Calculated properties

| Crystal | Symmetry | Case | Functional | Remark | Result | experimental value |
|---|---|---|---|---|---|---|
| AuGaSe2 | I-42d, tetragonal | - | HSE06 | - | volume 24.6 Å³/atom | - |
| cubic perovskite strontium metasilicate | - | interstitial silicon (Si(i)), at the defect's most favorable μ limit | r2SCAN with HSE06 band edges | further charges may be stable | formation energy with Fermi level at valence band top (charge +4) -3.49 eV; formation energy with Fermi level at valence band top (charge +2) -0.08 eV; formation energy with Fermi level at valence band top (charge +1) 4.59 eV; formation energy with Fermi level at valence band top (charge 0) 9.29 eV | - |
| O3SiV | C2/c, monoclinic | - | r2SCAN+U | - | vibrational free energy (50 K) 90 meV/atom; vibrational free energy (100 K) 89 meV/atom; vibrational free energy (200 K) 84 meV/atom; vibrational free energy (298 K) 72 meV/atom; vibrational free energy (600 K) 7 meV/atom; vibrational free energy (1000 K) -133 meV/atom | - |
| tetragonal bismuth(III) oxychloride | - | vanadium dopant on a bismuth site | r2SCAN+rVV10 with HSE06 band edges | - | zero phonon line (electron capture at charge +1) 1.86 eV; relaxation energy (electron capture at charge +1) 1.01 eV; mean phonon energy (electron capture at charge +1) 49 meV; emission peak if radiative (electron capture at charge +1) 0.85 eV; emission width at 300 K (electron capture at charge +1) 0.61 eV | - |
| AlCu3 | Immm, orthorhombic | - | r2SCAN | - | nearest neighbours (Cu–Al) 2.55 Å; nearest neighbours (Cu–Cu) 2.55 Å | - |
| GeLa2MgO6 | R-3, rhombohedral | +2% strain applied along the [11-20] axis | r2SCAN | - | lattice constant c 13.29 Å; density 6.597 g/cm³; mean distance to the nearest neighbour 2.023 Å; shortest distance from O to its first shell of neighbours 1.891 Å; longest distance from O to its first shell of neighbours 2.068 Å; mean transverse strain -0.493 % | - |
| Au3La2PdSi4 | P-4m2, tetragonal | - | r2SCAN | - | plasma frequency 4.15 eV; rms Fermi velocity 5.39 ×10⁵ m/s; resistivity times mean free path 17.1 ×10⁻¹⁶ Ω m²; lowest plasma frequency 2.89 eV; highest plasma frequency 4.65 eV; resistivity times mean free path along best axis 13.9 ×10⁻¹⁶ Ω m² | - |
| inverse Heusler CoFe2Si | F-43m, cubic | biaxial ε∥ = -0.75%, (001) plane | HISS | doubtful: the cells may be in different spin or electronic states, so their differences needn't come from the stated change | density of states within about 0.2 eV of the Fermi level 0.120 states/eV per atom; spin polarisation near the Fermi level 84.19 %; largest spin moment on one atom 3.251 μB; energy relative to the unstrained cell -72.64 meV/atom; mean in-plane stress, positive in tension 7.505 GPa | - |
| AcBr2LiO | P4/nmm, tetragonal | - | r2SCAN | - | electrons per atom (filled shells, Br 4p) 5.5; band centre from the valence band top (filled shells, Br 4p) -1.36 eV | - |
| C6H8N2 | P2_1/c, monoclinic | - | r2SCAN+rVV10 | - | elastic constant (C11) 15.0 GPa; elastic constant (C12) 9.8 GPa; elastic constant (C13) 6.9 GPa; elastic constant (C22) 15.8 GPa; elastic constant (C23) 10.5 GPa; elastic constant (C33) 28.9 GPa | - |
| ZnxCd1−xS (x = 0.125)–HgxMg1−xS (x = 0.6875) heterointerface, strained to ZnSe0.5625Te0.4375 (110) | - | - | HSE06 + spin-orbit coupling | - | electron barrier from the first layer into the second -0.539 eV; hole barrier from the first layer into the second -0.277 eV; computed first layer's gap 2.150 eV; computed second layer's gap 1.333 eV | - |
| Magnéli phase tetratitanium heptaoxide | - | - | LAK | - | lattice constant a 5.647 Å; lattice constant b 6.981 Å; lattice constant c 7.162 Å; cell angle α 64.14 degrees; cell angle β 71.09 degrees; cell angle γ 74.87 degrees | a = 5.593 Å (X-ray diffraction, on the paper's own axes) |
| film of tetragonal InGaSb2(100) [zincblende (110)] on monoclinic Al2O3(100) | - | - | r2SCAN+rVV10 | - | work of separation 0.24 J/m²; shortest distance across 3.21 Å; interface dipole 0.06 eV | - |
| Ga3Rb2 | I4/mmm, tetragonal | - | r2SCAN shifted to the HSE06 gap | - | refractive index at long wavelengths 3.93; electronic permittivity 15.4; refractive index at 589 nm 4.75; birefringence at long wavelengths 0.415; birefringence at 589 nm 0.236; onset of direct absorption at 1 per μm 0.87 eV | - |
| CoNi | P4/nmm, tetragonal | - | r2SCAN | - | plasma frequency 7.20 eV; rms Fermi velocity 5.05 ×10⁵ m/s; resistivity times mean free path 6.19 ×10⁻¹⁶ Ω m²; lowest plasma frequency 6.94 eV; highest plasma frequency 7.33 eV; resistivity times mean free path along best axis 5.74 ×10⁻¹⁶ Ω m² | - |
| UO2(SeO3) (uranyl selenite) | P2_1/m, monoclinic | - | r2SCAN shifted to the HSE06 gap + spin-orbit coupling | - | refractive index at long wavelengths 1.93; electronic permittivity 3.72; refractive index at 589 nm 1.97; birefringence at long wavelengths 0.058; birefringence at 589 nm 0.066; Abbe number 31 | - |